First-principles data

| formula | space group | case | method | remark | result | expt. |
|---|---|---|---|---|---|---|
| triclinic Ta3Sn2SbO12 | P1 | - | MACE-MPA-0 (machine-learned potential) | - | incompressibility 98 GPa | - |
| BaAgTeF | P4/nmm | - | r2SCAN+rVV10 | - | E_form -2.21 eV/atom | - |
| orthorhombic Cr6HfGe6 | Amm2 | - | r2SCAN | - | hafnium 5d density of states at the Fermi energy per eV per hafnium atom 0.81; chromium 3d density of states at the Fermi energy per eV per chromium atom 0.69; germanium 4s density of states at the Fermi energy per eV per germanium atom 0.036; germanium 4p density of states at the Fermi energy per eV per germanium atom 0.14 | - |
| orthorhombic Tl3RbBr4 | Cmmm | - | r2SCAN+rVV10 | - | ΔE_hull 29 meV atom⁻¹; atomisation energy per atom 2.91 eV/atom; mass density 5.72 g cm⁻³; ΔEf with SOC -1.118 eV/atom | - |
| orthorhombic Al5O3N3 | Pmm2 | at 600 K | r2SCAN | - | lattice contribution to the thermal conductivity 33 W/(m·K); κL (isotopically pure) 33 W/(m·K); κph with boundary scattering for 100 nm grains 21 W/(m·K); lattice heat diffusivity 10 mm²/s; CV/V 3.19 MJ/(m³ K); heat-capacity-weighted phonon–phonon linewidth in per cent of frequency 0.79 | - |
| K3W5O15 | P4/mbm | - | r2SCAN | - | largest atomic magnetic moment 0.04 Bohr magnetons; saturation magnetic polarisation Js 0.01 T; Fermi-level spin polarization magnitude 18 % | - |
| tetragonal CaKCsBr4 | I4mm | - | r2SCAN+rVV10 shifted to the HSE06 gap | - | n(E ⊥ c) at 589 nm 1.69; index of refraction for c-polarized light (589 nm) 1.70 | - |
| tetragonal ordered Hg0.75Zn0.25Se | I-42m | - | PET-OMat-S (machine-learned potential) | - | volume per atom 28.8 Å^3/atom | - |
| KOsTeO6 | P312 | - | r2SCAN | - | ΔE_hull 3 meV atom⁻¹; atomisation energy per atom 4.44 eV/atom; mass density 5.34 g cm⁻³; ΔEf with SOC -1.291 eV/atom | - |
| Rb2ZnNiF6 | Fm-3m | - | r2SCAN+U | - | ΔE_hull 2 meV atom⁻¹; mass density 4.96 g cm⁻³ | - |
| germanium/ZnSe0.8125Te0.1875 heterojunction, strained to Ge (110) | - | - | HSE06 with spin–orbit coupling | this method failed a lab check: barrier for electrons | conduction band offset Ec(ZnSe0.8125Te0.1875) − Ec(Ge) 0.142 eV | - |
| cubic AgSr4 | Pm-3m | - | r2SCAN | - | ħω_p (intraband, unscreened) 3.17 eV; first (lowest) plasmon energy 4.12 eV; spectral width of the transmission window above the plasmon 0.02 eV; localized surface plasmon resonance quality factor −ε1/ε2 at 633 nm 1.4; percentage of solar radiation absorbed by an opaque slab 34 %; visible light transmittance of a 10 nm film 62 % | - |
| Na2GaMoF8 | Cmmm | - | r2SCAN+U shifted to the HSE06 gap | - | refractive index n along [100] at λ = 589 nm 1.50; RI at 589 nm (along b) 1.46; index of refraction for c-polarized light (589 nm) 1.50 | - |
| Ba2ScO3F | I4mm | Sc on Ba's site, site 2a at 0 0 0.28 | r2SCAN with HSE06 band edges | - | E_ZPL (hole capture, initial charge 0) 4.15 eV; reorganisation energy λ for hole capture by a centre of charge 0 1.03 eV; mean phonon energy of the q → q + 1 hole-capture transition with q = 0 50 meV; lower bound on the Huang–Rhys factor S for hole capture in charge state 0 20.6; crossing-point barrier for nonradiative multiphonon hole capture by the center in charge state 0 2.35 eV; emission peak energy for radiative hole capture in charge state 0 3.12 eV | - |
| InGa7Sb8 | F-43m | - | r2SCAN+rVV10 | - | average QTAIM charge of In 0.47 e; average QTAIM charge of Ga 0.38 e; average QTAIM charge of Sb -0.39 e | - |
| rhombohedral GaInZn3O6 | R3m | at 300 K | r2SCAN | - | median free path of the heat carriers 130 nm; median vg of heat-carrying phonons 2.8 km s⁻¹; thermal-conductivity-weighted median phonon lifetime 40 ps | - |
| Ga5P2As2Sb | I-4m2 | - | r2SCAN | - | computed E_gap 0.91 eV | - |
| AgMgIrF6 | P-31c | - | r2SCAN | - | ΔE_hull 59 meV atom⁻¹; atomisation energy per atom 4.08 eV/atom; mass density 5.73 g cm⁻³; ΔEf with SOC -2.208 eV/atom | - |
| orthorhombic ReVMo2S8 | Imm2 | +2.4% biaxial strain in the (010) plane | HSE06 | - | computed direct band gap 1.435 eV | - |
| Pt2Si3 | P63/mmc | Pt 4f core level, reference: platinum, in space group 225 | r2SCAN | - | binding energy relative to the Fermi level 73.15 eV; XPS binding energy shift 2.08 eV; initial-state CLS 1.30 eV; screening contribution to ΔEB 0.78 eV | - |
| monoclinic TbO2H2Br | P21/m | - | r2SCAN+rVV10 | - | DOS effective mass md* of the conduction band 1.0 mₑ; electron effective density of states (Nc) at 300 K 2.7e+19 cm⁻³; energy separation to the next conduction band 0.75 eV; effective mass (holes) 1.4 mₑ; valence-band density-of-states effective mass 2.3 mₑ; effective valence band density of states (300 K) 8.6e+19 cm⁻³ | - |
| trigonal TaTiAlO6 | P321 | - | r2SCAN | - | mass density 6.40 g cm⁻³; energy relative to the most stable decomposition products 27 meV atom⁻¹; atomisation energy per atom 6.90 eV/atom | - |
| trigonal InScTeO6 | P-31c | - | r2SCAN | - | CBM effective mass 0.38 mₑ | - |
| VClBr3 | Pmn21 | - | sX-LDA | - | net spin moment 0.20 μ_B/atom | - |
| nickel ditelluride–single-layer molybdenum diselenide interface | - | - | r2SCAN+rVV10 | - | unrelaxed work of adhesion 0.300 J/m^2; out-of-plane spacing between the 2D layer and the electrode 3.52 Å; contact work function 4.67 eV; change in vacuum level upon adsorption of the 2D material -0.0356 eV | - |
| orthorhombic ZnCa | Cmcm | - | r2SCAN | - | Im ε_inter at ħω = 3 eV 3.1; Im ε_inter at ħω = 5 eV 3.4 | - |
| rhombohedral BeMn3Ta2 | R-3m | - | OFR2 | - | volume per atom 12.3 Å^3/atom | - |
| tetragonal ZrBaO3 | I4/mcm | +4.5% shear strain between [100] and [001] | GW (G₀W₀@r2SCAN) | - | computed E_gap 4.80 eV | unstrained ZrBaO3 (perovskite, Pm-3m): band gap 5.0 eV (powder, optical spectroscopy) |
| triclinic MgVO5P | P-1 | - | r2SCAN+U | - | stiffness coefficient c24 7.1 GPa; stiffness coefficient c25 8.7 GPa; stiffness coefficient c26 -9.7 GPa; stiffness coefficient c34 5.3 GPa; stiffness coefficient c35 -13.6 GPa; stiffness coefficient c36 -14.8 GPa | - |
| tetragonal Ni3Au2 | I4/mmm | at 3 GPa | r2SCAN | - | volume per atom 13.1 Å^3/atom | - |
| scheelite YLiF4 | - | - | r2SCAN | - | vibrational frequency with the highest IR intensity 450 cm⁻¹; maximum IR mode intensity 504 km/mol; sum of infrared (IR) band intensities 1826 km/mol; highest polar LO phonon frequency 587 cm⁻¹ | - |
| rhombohedral Mg2Ca5 | R-3m | - | r2SCAN | - | zz component of the Mg electric-field-gradient tensor in its principal axis system 0.35 ×10²¹ V/m²; asymmetry parameter of the electric field gradient at Mg 0.00; Mg quadrupolar coupling magnitude 1.66 MHz; highest Mg NQR frequency 0.499 MHz | - |